Calculated properties

At the DFT-r2SCAN level, PtAuIn₄ [P4/mmm] shows a compression modulus of 90 GPa.
According to DFT-r2SCAN, Pd₅AuSn₃ [P6₃/mcm] has a compression modulus of 141 GPa.
At the DFT-r2SCAN level, ordered AuIn₁.₅Ga₀.₅ [P4̄m2] shows a compression modulus of 72 GPa.
At the rigid-ion Morse (force field) level, LiNbO3-type MgTiO3 [R3c] shows a compression modulus of 195 GPa. Experiment gives MgTiO3 (R-3) a bulk modulus of 161 GPa (single crystal, high-pressure single-crystal X-ray diffraction).
According to DFT-r2SCAN, Sc₄AgGa₂Al [R3̄m] has a compression modulus of 85 GPa.
At the DFT-r2SCAN level, IrPd₂Al₄ [Cmmm] shows a compression modulus of 164 GPa.
At the DFT-r2SCAN level, Y₄SiN₃ [P6₃/mmc] shows a compression modulus of 135 GPa.
At the DFT-PBEsol level, La₂RuCuZn₄ [Amm2] shows a compression modulus of 78 GPa.
At the DFT-r2SCAN level, ZrCo₃Ga₂ [P3̄m1] shows a compression modulus of 156 GPa.
According to DFT-r2SCAN, CaFe₃O₅ [Cmcm] has a compression modulus of 180 GPa.
According to DFT-r2SCAN, Pd₃PtAl₄ [I4/mmm] has a compression modulus of 178 GPa.
According to DFT-r2SCAN, Li2CuP [P63/mmc] has a compression modulus of 64 GPa.
At the DFT-r2SCAN level, MnInHfS₃ [Cmcm] shows a compression modulus of 43 GPa.
According to r2SCAN+rVV10, Tl4SiS4 [Cc] has a compression modulus of 23 GPa.
At the r2SCAN+rVV10 level, Ag₂ZnSiTe₄ [I4̄] shows a compression modulus of 50 GPa.
According to DFT-r2SCAN, LaRhPtAl₂ [P4/nmm] has a compression modulus of 125 GPa.